Simulation summary

Calculations on K2TiCl6 (space group I4/m) with r²SCAN+rVV10 yield a V/N of 25.3 Å^3/atom. In experiments on K2TiCl6 (Fm-3m), the volume is 26.08 Å³/atom (diffraction).

With LDA, we obtain for ω-titanium (at p = 3 GPa) a V/N of 15.5 Å^3/atom. In experiments on Ti (P63/mmc) at ambient pressure, the volume is 17.64 Å³/atom (diffraction).

Calculations on CrGa2B2 (space group Imm2) with GGA-PBE yield a V/N of 11.9 Å^3/atom.

With r²SCAN, we obtain for calcium carbonate (CaCO3) (space group R32, No. 155) a V/N of 12.4 Å^3/atom. When CaCO3 (R-3c) is measured, the volume is 12.27 Å³/atom (diffraction).

Calculations on LiGeCl3 (space group P213) with r²SCAN+rVV10 yield a V/N of 23.2 Å^3/atom.

Calculations on InAlSb2 (space group P-4m2, No. 115) ((001) plane strained biaxially by -1.5%) with GGA-PBEsol yield a V/N of 31.4 Å^3/atom.

Calculations on Li2FeC (space group P6/mmm, No. 191) (spin-restricted) with r²SCAN yield a V/N of 10.9 Å^3/atom.

With r²SCAN, we obtain for MgPd (space group P4/mmm, No. 123) a V/N of 15.7 Å^3/atom. As measured, MgPd (Pm-3m) has a volume of 15.78 Å³/atom (diffraction).

Calculations on MgCNi3 (space group Pm-3m) with revPBE yield a V/N of 11.4 Å^3/atom.

Calculations on LiAg2SbS3 (space group Cc, No. 9) with r²SCAN+rVV10 yield a V/N of 21.3 Å^3/atom.

With Tersoff (force field), we obtain for BC8 germanium a V/N of 21.0 Å^3/atom. In experiments on Ge (Fd-3m), the volume is 22.63 Å³/atom (298 K, diffraction).

With r²SCAN+D4, we obtain for Li4SbS2Br3 (space group C2/m) a V/N of 20.8 Å^3/atom.